We ran r²SCAN+rVV10 with HSE06 band edges on InSb(110) on a KAuO₂(011) substrate and found that its hole barrier from InSb into KAuO₂ is 2.45 eV and its electron barrier from KAuO₂ into InSb is -0.36 eV.
When RbCr₅S₈ (space group C2/m) (at 300 K) is calculated with r²SCAN, the median mean free path of heat-carrying phonons is 16 nm, the median group velocity of heat-carrying phonons is 2.5 km s⁻¹ and the κ-weighted median phonon relaxation time is 6.6 ps.
When TlInCl₆ (space group C2) (-1.2% biaxial strain in the (001) plane) is calculated with HSE06+D3, the cell volume per atom is 28.2 A^3/atom.
When a (111)-oriented surface of CaGdPt₂ (space group P4/mmm) is calculated with r²SCAN, the work function φ is 3.02 eV.
We ran r²SCAN+rVV10 with HSE06 band edges on Mg on La's site in La2GeI2 (space group R-3m) (in the growth that favours it most) (remark: further charges may be stable) and found that its defect formation energy E^f for a mid-gap Fermi level is 1.33 eV.
When CsNbV₂O₈ (space group P2₁/m) is calculated with r²SCAN, the conduction-band effective mass is 4.10 m0.
We ran HSE on a substitutional Cu impurity at the Si site (CuSi) in amorphous Si₃₆.₃₆N₁₈.₁₈O₄₅.₄₅ (mean over sites) (remark: this method missed its lab check in oxides; a learned potential made the glass; HSE06 spreads holes too much in silica; only 1 of 6 sites gave a value) and found that its vertical charge transition level above the VBM, charge 0 to -1 is 2.27 eV, its vertical transition level (0 → -1), depth below the conduction band minimum is 3.68 eV, its vertical charge transition level above the VBM, charge -1 to 0 is 0.51 eV and its vertical transition level (-1 → 0), depth below the conduction band minimum is 5.10 eV.
We ran r²SCAN + SOC on Sr₂CaP₂ (space group Ibam) and found that its SOC-induced valence-band spin splitting is 0.00 meV, its spin-splitting parameter α of the valence band is 0.00 eV Å, its conduction-band spin splitting is 0.00 meV and its conduction-band spin-splitting coefficient α is 0.00 eV Å.
When Y₈Ni₂Pd (space group C2/m) is calculated with r²SCAN, the partial DOS of Y 4d states at EF per eV and Y atom is 0.98, the partial DOS of Ni 3d states at EF per eV and Ni atom is 0.43 and the partial DOS of Pd 4d states at EF per eV and Pd atom is 0.29.
We ran r²SCAN+U+rVV10 on KTi₂Cl₆ (space group C2/m) and found that its local magnetic moment on Ti is 1.20 Bohr magnetons.
When Cs₂RbVF₆ (space group R-3m) is calculated with r²SCAN+U shifted to the HSE06 gap, the direct-transition absorption onset at α = 10 × 10⁴ cm⁻¹ is 7.62 eV, the α_dir(589 nm) is 0.00 per μm and the ideal solar cell efficiency η (thickness L = 0.5 μm, direct absorption) is 0.1 %.
We ran HSE on antisite Ga on the As sublattice next to a substitutional O impurity at the As site (GaAs–OAs) in cubic GaAs and found that its μ_spin(q = 0) is 1 Bohr magnetons and its μ_spin(q = -1) is 0 Bohr magnetons.
When Cu₂Al₂TeS₃ (space group C2) is calculated with r²SCAN (remark: signs depend on the cell's orientation), the second-order non-linear optical coefficient d22 is -9.57 pm/V, the second-order non-linear optical coefficient d16 is -8.52 pm/V, the second-order non-linear optical coefficient d14 is -2.42 pm/V and the second-order non-linear optical coefficient d23 is 1.55 pm/V.
When Al_Ge or Al_Si substitutional defect at the NiSi₀.₅Ge₀.₅(010)/Si₀.₅Ge₀.₅(001) interface (1.62×10¹⁴ per cm²) is calculated with r²SCAN (remark: the Fermi level reaches a band edge; an idealized interface; this method failed its lab check), the n-type SBH modulation by the interfacial dopant, relative to the undoped contact is 0.02 eV.
When Cu₅Si (space group Cmmm) is calculated with r²SCAN, the percent change in lattice parameter a per 1% change in volume is 0.42, the percent change in lattice parameter b per 1% change in volume is 0.15 and the percent change in lattice parameter c per 1% change in volume is 0.42.
When amorphous Zr65La35 oxide is calculated with r²SCAN+rVV10 (remark: a learned potential made the glass), the ρ is 5.799 g/cm^3, the Young's modulus (Y) is 122.397 GPa, the average cation coordination number is 6.676, the average bond length d_avg is 2.269 angstrom and the ΔEf is -3.724 eV per atom.
We ran r²SCAN on Sc4In5 (space group I4/mmm) (remark: metallic, and in good metals electrons carry most of the heat) and found that its bulk/shear modulus ratio is 2.00, its compressional wave velocity is 4.30 km s⁻¹, its transverse acoustic velocity is 2.35 km s⁻¹, its vm is 2.63 km s⁻¹, its characteristic Debye temperature Θ is 275 K and its κL,min is 0.62 W m-1 K-1.
When AgAlTe₂ (space group P3m1) is calculated with r²SCAN (remark: doubtful), the direction-averaged optical dielectric constant is 11.81 and the polarization-averaged long-wavelength refractive index is 3.437.
When La₂CoSn₂ (space group C2/m) is calculated with r²SCAN, the DOS at the Fermi level is 0.32 per eV per atom.
We ran r²SCAN + SOC on TiS₃ (space group Cmcm) and found that its SOC-induced valence-band spin splitting is 0.00 meV, its spin-splitting parameter α of the valence band is 0.00 eV Å, its conduction-band spin splitting is 0.00 meV and its conduction-band spin-splitting coefficient α is 0.00 eV Å.
We ran r²SCAN + SOC on Cs₂RbInBi₂ (space group Ibam) and found that its SOC-induced valence-band spin splitting is 0.00 meV, its spin-splitting parameter α of the valence band is 0.00 eV Å, its conduction-band spin splitting is 0.00 meV and its conduction-band spin-splitting coefficient α is 0.00 eV Å.
When BaYAgTe3 (Cmcm) is measured, the volume is 31.42 Å³/atom (diffraction). When BaYAgTe3 (space group Cmcm) is calculated with r²SCAN+rVV10, the cell volume per atom is 32.0 A^3/atom.
We ran GGA-PBEsol on AlGa₄NP₄ (space group P1) (-0.8% biaxial strain in the (001) plane) and found that its cell volume per atom is 17.8 A^3/atom.
When the 119Sn Mössbauer effect in Mg₂Rh₄GaSn (space group P4/mmm) is calculated with r²SCAN, the chemical isomer shift of tin relative to SnO₂ or CaSnO₃ is 1.24 mm/s, the ΔEQ(Sn) is -0.06 mm/s, the EFG Vzz (Sn) is 0.75 ×10²¹ V/m² and the EFG asymmetry parameter η at the Sn site is 0.00.
When NbPtGa (space group P6₃/mmc) is calculated with r²SCAN, the nearest-neighbour bond length d(Pt–Ga) is 2.56 angstrom and the smallest niobium–niobium separation d_min is 2.78 angstrom.
We ran r²SCAN on Zn₂SnSiP₄ (space group I-4) (at 300 K) and found that its cubic-to-harmonic force ratio in percent at classical thermal displacements is 16, its percent 4-phonon contribution to τ⁻¹ of heat-carrying phonons is 8 and its off-diagonal contribution to lattice thermal conductivity in percent is 0.00.
We ran GGA-PBEsol on HfCoNiIn (space group I-4m2) and found that its cell volume per atom is 14.7 A^3/atom.
When Zr₂Ni₂Sn (space group P4₂/mnm) is calculated with r²SCAN, the dν/dP of the highest-wavenumber mode is 2.6 cm-1/GPa, the Grüneisen parameter of the highest-frequency mode is 1.49, the lowest mode Grüneisen constant from 50 cm-1 upwards is 1.0 and the K is 144 GPa.
We ran r²SCAN on rock salt GaN (space group Fm-3m) (+2% uniaxial strain along [001], other dimensions held) and found that its average nearest-neighbor distance is 2.112 angstrom, its distance from nitrogen to the closest atom in its first coordination shell is 2.112 angstrom and its distance from N to its farthest first-shell neighbor is 2.155 angstrom.
When Ti₅Si₃ (space group P6₃/mcm) is calculated with HSEsol, the spin moment of titanium is 0.00 Bohr magnetons.
We ran r²SCAN+U on Li₆NiF₈ (space group Fm-3m) and found that its formation energy per atom is -2.98 eV per atom.
We ran r²SCAN on Cs₂KZrOH₅ (space group I4mm) (-0.5% uniaxial strain along [100]) (remark: without LO-TO splitting) and found that its ω_max(Γ) is 1464 cm^-1.